DFT results

Compound; Space group; Functional; E_g^dir (evGW₀) [eV]; measured
Ruddlesden–Popper Ba3Sn2O7; -; evGW0 from r²SCAN; 4.52; -
zinc-blende BeSe; F-43m; evGW0 from r²SCAN; 6.20; smallest direct gap 5.5 eV (zincblende, direct gap at zone centre)
Li2GeO3; C2/c; evGW0 from r²SCAN; 8.13; Li2GeO3 (Cmc21): optical gap 6.0 eV
Ag2CdSiSe3S; Cm; evGW0 from r²SCAN; 1.91; -